DFT results

Within HSE06 hybrid DFT, Fe5Pt in Cmmm is found to have a computed electronic band gap of 0.00 eV.
Within PBE0, Pb2MgMoO6 in C2/m is found to have a computed electronic band gap of 2.82 eV.
As measured, ZrSi2 (Cmcm) has a band gap of 0 eV (metallic, no gap). ZrSi2 in Cmcm was studied in r2SCAN meta-GGA, where its computed electronic band gap equals 0.00 eV.
Sr3Be4Si4B4O21 in P21 was studied in G0W0 with spin-orbit coupling, where its computed electronic band gap equals 9.13 eV.
Cs3Te2S in P-62m was studied in r2SCAN+rVV10, where its computed electronic band gap equals 0.86 eV.
Within r2SCAN meta-GGA, FeZnGe in Pmmm is found to have a computed electronic band gap of 0.00 eV.
Ba2TaSnO6 in P4/mmm was studied in HSE06 hybrid DFT, where its computed electronic band gap equals 0.00 eV.
EuThSi2O7 in C2 was studied in HSE06 hybrid DFT, where its computed electronic band gap equals 2.40 eV.
Experimentally, unstrained Al0.25Ga0.25In0.5P (alloy, F-43m) has a band gap of 2.25 eV (disordered alloy, at direct-indirect crossover composition). In2GaAlP4 in Pmm2 (on the lattice of In2GaAlAs4) was studied in ωB97X, where its computed electronic band gap equals 5.61 eV.
C15H11Cl2N3O2S in P-1 was studied in HSE06 hybrid DFT, where its computed electronic band gap equals 3.69 eV.
Nb2OF8 in P2/c was studied in HSE06 hybrid DFT, where its computed electronic band gap equals 6.38 eV.
Within vdW-DF2, PbRuTeO6 in P312 (at 10 GPa) is found to have a computed electronic band gap of 0.00 eV.
Within HSE06 hybrid DFT, CaMg3Ta2N6 in C2/m is found to have a computed electronic band gap of 1.78 eV.
Within HSE06 hybrid DFT, Ag2CdPuO6 in R-3 is found to have a computed electronic band gap of 0.00 eV.
Within DFT (PBEsol), Ga5AlP2As4 in Pmm2 (+5.4% shear strain between [010] and [001]) is found to have a computed electronic band gap of 0.71 eV.
Within r2SCAN+rVV10, CuBe2BSe4 in I-42m is found to have a computed electronic band gap of 2.41 eV.
Mg6Ag2Pd in P-3m1 (on the lattice of Mg6Rh2Pd) was studied in DFT (PBEsol), where its computed electronic band gap equals 0.00 eV.
Within GW (G₀W₀@HSE06), In2Al3N5 in R3m is found to have a computed electronic band gap of 2.49 eV.
Within HSE06 hybrid DFT, SnHf2SiO8 in Cmmm is found to have a computed electronic band gap of 3.63 eV.
KPtAgH6 in P312 was studied in r2SCAN meta-GGA, where its computed electronic band gap equals 2.27 eV.
Tl3Tm2YS6 in C2/m was studied in HSE06 hybrid DFT (remark: 4f levels left out), where its computed electronic band gap equals 1.92 eV.
the Rb2AgVSe4(100) surface in Fddd (4.4 Å film) was studied in HISS, where its computed electronic band gap equals 1.56 eV.
Within r2SCAN+rVV10, Ba2GaTeS5 in Cmc21 is found to have a computed electronic band gap of 0.00 eV.
Experiment gives LaTaON2 (alloy, C2/m) a band gap of 1.9 eV (optical measurement). Within HSE06 hybrid DFT, LaTaON2 in Pmc21 is found to have a computed electronic band gap of 2.02 eV.
Within HSEsol, CsNa2P in Fm-3m is found to have a computed electronic band gap of 1.53 eV.
Yb2Ru2O7 in Fd-3m was studied in HSE06 hybrid DFT, where its computed electronic band gap equals 1.47 eV.
Within PBEsol+SOC, CdFeIr2 in Fm-3m is found to have a computed electronic band gap of 0.00 eV.
the Mg5Hf3(110) surface in P4/mmm (6.6 Å film) was studied in r2SCAN meta-GGA, where its computed electronic band gap equals 0.00 eV.
Experimentally, unstrained Al4C3 (R-3m) has a band gap of 2.3 eV (single crystal, optical absorption). rhombohedral Al4C3 in R-3m (-1.5% uniaxial strain along [1-100], other dimensions held) was studied in DSH, where its computed electronic band gap equals 2.20 eV.
Within N12-SX, C5FeO5 in C2/c (at 8 GPa) is found to have a computed electronic band gap of 4.63 eV.
In experiments on YPO4 (I41/amd), the optical gap is 8.55 eV (powder, 7 K, exciton peak in VUV luminescence excitation spectrum). Within evGW0, zircon-type YPO4 is found to have a computed electronic band gap of 9.61 eV.
Sc3ZnGa2 in P4/mmm was studied in HSEsol, where its computed electronic band gap equals 0.00 eV.